DFT results

Mn7Ni16Si6 [Fm-3m]; r2SCAN+rVV10; D_calc: 7.29 g cm⁻³; ΔE vs. competing phases: 45 meV/atom; cohesive energy: 4.98 eV/atom; electronic density of states at the Fermi level N(E_F): 0.44 per eV per atom
CsCl-type MgAu; optB88-vdW; electronic density of states near the Fermi level (within about 0.2 eV): 0.286 states/eV per atom; avg. Fermi velocity v_F: 13.44 10⁵ m/s; G_VRH: 31.02 GPa; modulus of elasticity (Hill average): 83.07 GPa; C11: 107.5 GPa; C12: 75.33 GPa
N3 Nb1 Ta2 [R32], +1.2% (0001) biaxial strain; DFT (r2SCAN); strain-induced change in total energy: 7.480 meV/atom; average of the two in-plane principal stresses (tension taken as positive): 9.320 GPa
Ni4Al5Si [P3m1]; DFT (r2SCAN); D_calc: 5.00 g cm⁻³; cohesive energy: 4.75 eV/atom; electronic density of states at the Fermi level N(E_F): 0.233 per eV per atom
Al1 O4 V1 [I-4], temperature: 800; PET-MAD corrected by r2SCAN, by classical dynamics at 300 K; linear thermal expansivity at 300 K by molecular dynamics using an interatomic potential corrected by density functional theory: -33.0 ×10⁻⁶ K⁻¹
B2 Ca1 Rh2 Ru1 [Cmmm]; DFT (r2SCAN); D_calc: 7.84 g cm⁻³; ΔE vs. competing phases: 12 meV/atom; cohesive energy: 5.84 eV/atom; electronic density of states at the Fermi level N(E_F): 0.39 per eV per atom
Cu3 Ga1 In2 O6 [C2/m]; B3LYP (remark: doubtful: it includes the strain energy of another functional's geometry); ΔH_mix relative to CuGaO2 (R-3m) and CuInO2 (R-3m): 16.18 meV/atom
alpha-Rh2As; DFT (r2SCAN); D_calc: 10.11 g cm⁻³; cohesive energy: 5.11 eV/atom; electronic density of states at the Fermi level N(E_F): 0.341 per eV per atom
rhombohedral NaN3; DFT (LDA); min. optical phonon freq. at Γ (imag. as negative): 130.9 cm^-1; mean electronic dielectric constant ε_∞: 2.439; directionally averaged long-wavelength refractive index: 1.562; optical anisotropy Δn (n_e − n_o): 0.437; vs expt.: electronic permittivity 2.2, refractive index 1.38 (in the basal plane), size of the birefringence 0.36 (at 589 nm)
Be3 O4 Sr1 [R3]; DFT (r2SCAN); D_calc: 3.62 g cm⁻³; ΔE vs. competing phases: 83 meV/atom; cohesive energy: 5.98 eV/atom
cubic double perovskite La2CoMnO6; DFT-PBE; volume: 12 Å³/atom
HfSiSe [P4/nmm]; r2SCAN+rVV10; D_calc: 8.74 g cm⁻³; ΔE vs. competing phases: -62 meV/atom; cohesive energy: 5.86 eV/atom; electronic density of states at the Fermi level N(E_F): 0.08 per eV per atom; vs expt.: density 8.65 g/cm³ (tetragonal, X-ray density)
Ni2 P3 S1 [Pm]; DFT (r2SCAN); net spin moment: 0.0 μ_B/atom
Al1 B1 O4 Zn1 [I-4]; hybrid DFT (HSE06); calculated E_g (direct): 6.32 eV; D_calc: 3.91 g cm⁻³; ΔE vs. competing phases: 45 meV/atom
Na3As-type Li3P; DFT-PBEsol; m_h* (harmonic average over directions): 0.650 m0; G_VRH: 35.46 GPa; modulus of elasticity (Hill average): 82.55 GPa; C11: 102.0 GPa; C12: 22.10 GPa
As2 K4 Zn1 [R-3m], P = 1 GPa; DFT-PBEsol; volume: 33 Å³/atom; vs expt.: As2 K4 Zn1 (R-3m) at ambient pressure: volume 36.67 Å³/atom (293 K, diffraction)